Compound, Symmetry, Case, Functional, Result, lab value
NaBH4, F-43m, -, r2SCAN, bulk modulus 17 GPa, NaBH4 (Fm-3m): bulk modulus = 15 GPa
B2 ruthenium aluminide, Pm-3m, -, PBEsol, volume 13.2 Å³ per atom, volume = 13.39 Å³/atom (diffraction)
Zn5S4Se, R3m, "ε_[11-20] = -0.75%, uniaxial", PET-OMAD-S (machine-learned potential), "energy relative to the unstrained cell 0.312 meV/atom; uniaxial stress, positive in tension -0.675 GPa", -
manganese nickel nitride, P4/nmm, -, r²SCAN+rVV10, density 6.84 g/cm³; cohesive energy 4.44 eV/atom; states at Fermi level 0.46 per eV per atom, -
KLiHg2As2, P-3m1, -, r2SCAN, net magnetic moment 0.00 μB per atom, -
Cu2AsTe, Pmm2, -, r2SCAN, net magnetic moment 0.00 μB per atom, -
BeHgS2, R3m, +1.2% uniaxial strain along [0001], PBEsol, mean electron effective mass 0.13 electron masses, -
Rb2CuInBr6, Fm-3m, -, r²SCAN+rVV10, density 4.61 g/cm³; cohesive energy 3.01 eV/atom, -
La3Sb2Te3, P6_3/mcm, -, PBE, formation energy -1.26 eV per atom, -
aluminum tetraoxycarbide, Cmc2_1, -, "r²SCAN, Reuss's bound at 300 K", Reuss bulk modulus at 300 K by r2SCAN 131.8 GPa, -
Ta9Si4B, Fmmm, -, r2SCAN, net magnetic moment 0.00 μB per atom, -
hcp hafnium, -, -, LDA, lowest optical phonon at the zone centre (negative if imaginary) 74.73 cm⁻¹, -